Task: estimate the r2SCAN+rVV10 result for triclinic Na2C6O4Br2·4H2O (P-1).
Answer: calculated electronic band gap 1.58 eV

Q: What does phonons at Γ and the response to a field (r2SCAN) give for Mg4ZnSe5 (R3m)?
A: The static dielectric constant used in AMSET is 7.3 and the effective polar phonon energy is 38 meV.

Task: estimate the r2SCAN result for orthorhombic Ca2SnO4 (calcium orthostannate) (Pbam).
Answer: ε_inf 3.66, ε_ionic 8.02, refractive index n 1.91, optical birefringence 0.058, reflectivity below the band gap 0.098 and optical polarizability 10.2 Å³ per formula unit

Q: What does HSE06 give for monoclinic Rb5N2I4 (P2/m)?
A: The highest N on-site moment magnitude within atom-centered spheres is 0.15 μ_B.

Task: estimate the r2SCAN result for the (001) surface of ZnBeSe2 (P-4m2) (ending in half a plane of Be over Se).
Answer: specific surface energy 0.70 J/m²

Q: What does HSE06+BSE give for triclinic CaZrSiGeO7 (P1) (under biaxial strain of -0.8% in the (001) plane)?
A: The E_B of the lowest-lying direct exciton is 1.017 eV, the lowest bright exciton energy is 5.521 eV and the refractive index at 589 nm including excitonic effects is 1.914.

Q: What does r2SCAN give for cubic HfNi4Ru (F-43m) (remark: metallic, and in good metals electrons carry most of the heat)?
A: The bulk-to-shear modulus ratio is 2.03, the longitudinal elastic wave velocity (v_l) is 5.55 km/s, the transverse elastic wave velocity v_t is 3.03 km/s, the average sound velocity is 3.38 km/s, the Debye characteristic temperature is 433 K and the κ_ph,min is 1.2 W m⁻¹ K⁻¹.

Q: What does r2SCAN give for the (1 0 0) facet of tetragonal BaLa2PtO5 (P4/mbm) (La-terminated, with 2 O beneath, from the bulk band edges)?
A: The surface ionisation energy is 3.21 eV.

Q: What does r2SCAN give for the (1 0 0) facet of orthorhombic WPd2 (Immm) (4.1 Å thick layer) (remark: doubtful)?
A: The D(E) averaged from about 0.2 eV below to about 0.2 eV above E_F is 1.111 states/eV per atom.

Q: What does r2SCAN with spin–orbit coupling give for tetragonal NiRhIr2 (I-4m2)?
A: The MAE/V is 2.40 MJ/m³, the E_MCA is 0.79 meV per magnetic atom, the magnetic anisotropy field H_K is 24 T, the hardness parameter κ is 6.83, the theoretical (BH)_max is 13 kJ/m³ and the spin magnetization μ₀M is 0.25 T.

Task: estimate the r2SCAN result for monoclinic Y6SbAs2S3 (C2/m).
Answer: 4d orbital population per Y atom (occupied states) 2.1, 5s orbital population per Sb atom (occupied states) 1.4, occupied Sb 5s band centre relative to E_F -9.95 eV, 5p orbital population per Sb atom (occupied states) 3.9, occupied Sb 5p band centre relative to E_F -2.91 eV and 4s orbital population per As atom (occupied states) 1.5

Task: estimate the PBEsol result for AcLuSe3 (Cmcm).
Answer: minimum optical phonon frequency ω_min at the Γ point (imaginary modes negative) 47.96 cm^-1

Q: What does PBEsol+DMFT give for tetragonal ZrCrAl6 (P4/mmm)?
A: The largest persistent d-electron local moment in the paramagnet is 1.834 μ_B and the highest instantaneous on-site magnetic moment of the d electrons is 2.595 μ_B.

Task: estimate the HSE06 result for tetragonal K2SrTa2O7 (I4/mmm).
Answer: calculated electronic band gap 3.63 eV
When it is measured, the optical gap is 3.8 eV (roughly, at an unstated temperature, by diffuse reflectance, on a powder).

Q: What does r2SCAN give for Sc3Ni2Zn3 (P-62m)?
A: The shear modulus is 32 GPa and the elastic modulus is 86 GPa.

Task: estimate the PET-MAD-S 1.6 (machine-learned potential) result for orthorhombic Ta3Ti2W3 (Immm) (uniaxially strained by -0.8% along [001]).
Answer: V/N 16.9 Å^3/atom

Task: estimate the r2SCAN+rVV10 result for monoclinic UB2O6 (uranyl metaborate) (C2/c).
Answer: zz component of the U electric-field-gradient tensor in its principal axis system 90.9 ×10²¹ V/m², η_Q(U) 0.59, zz component of the B electric-field-gradient tensor in its principal axis system 3.00 ×10²¹ V/m², η_Q(B) 0.39, modulus of the boron nuclear quadrupole coupling e²Qq/h 2.94 MHz and highest-frequency B NQR line 1.51 MHz

Task: estimate the r2SCAN result for a Si(Ga) center in tetragonal PdNiCuGa (I-4m2) (1 in every 8 substituted).
Answer: D(E) averaged from about 0.4 eV below to about 0.4 eV above E_F 0.327 states/eV per atom

Q: What does HSE06 give for orthorhombic Lu(SeO3)Cl (Pnma)?
A: The calculated smallest valence-to-conduction band separation at the same k-point is 6.08 eV and the bandgap calculated with spin–orbit coupling (SOC) is 5.97 eV.

Task: estimate the r2SCAN result for triclinic NaSrP3O9 (P-1).
Answer: bulk modulus 53 GPa

Task: estimate the r2SCAN result for monoclinic La2PtGa (P21/m).
Answer: ε_2^inter(3 eV) 7.7 and ε_2^inter(5 eV) 8.0

Q: What does r2SCAN give for orthorhombic Ti2ZnGa3 (Cmmm)?
A: The ω_p (E ∥ a) is 5.2 eV, the Drude plasma frequency along b is 4.3 eV and the plasma energy along the c axis is 3.8 eV.

Task: estimate the r2SCAN+rVV10 result for Cmcm SnSe(111) on P-3m1 TiS2(0001).
Answer: work of separation (WoS) 0.64 J/m² and shortest interatomic distance across the interface 2.75 Å

Task: estimate the r2SCAN result for MoGa5 (R-3c).
Answer: bulk resistivity times mean free path along the axis where the product is largest 20.6 ×10⁻¹⁶ Ω m²

Q: What does r2SCAN+rVV10 give for tetragonal NpSb (neptunium antimonide) (P4/mmm)?
A: The L* is 74, the a* is -1, the b* is -1 and the metric chroma C*_ab is 1.

Q: What does r2SCAN, with independent particles give for BaIrO3 (C2/c)?
A: The k_film(193 nm) is 1.13, the refractive index n of the film at 193 nm is 2.27 and the thickness giving an optical density (OD) of 3 at a wavelength of 193 nm is 92 nm.

Task: estimate the HSE06 result for the (01-12) surface of GaAl7O12 (R-3) (ending in half a plane of O over 4 O and 4 Al, from the bulk band edges).
Answer: surface EA 2.13 eV

Task: estimate the r2SCAN+rVV10 result for monoclinic Na2Ag2NpTe4 (C2/m).
Answer: shortest Ag–Te bond length 2.78 Å, shortest Np–Te bond length 3.06 Å and shortest Na–Te bond length 3.19 Å

Q: What does HSE06 give for monoclinic Ti5S8 (Pm)?
A: The highest Ti on-site moment magnitude within atom-centered spheres is 0.86 μ_B.

Q: What does r2SCAN give for YPd2 (P6/mmm)?
A: The Fermi-level DOS projected onto Y 4d orbitals (per eV per Y atom) is 0.44 and the Fermi-level DOS projected onto Pd 4d orbitals (per eV per Pd atom) is 0.31.

Q: What does r2SCAN+rVV10 give for TiSe(10-10) (P63/mmc)/CoSi(100) (P213)?
A: The work of separation (WoS) is 1.66 J/m², the shortest interatomic distance across the interface is 2.25 Å and the contact potential V_c is -0.63 eV.

Task: estimate the rigid-ion Morse (force field) result for Al2O3 (R3m) (-1.5% biaxial strain in the (0001) plane).
Answer: strain energy 7.067 meV/atom and mean in-plane stress (negative in compression) -8.843 GPa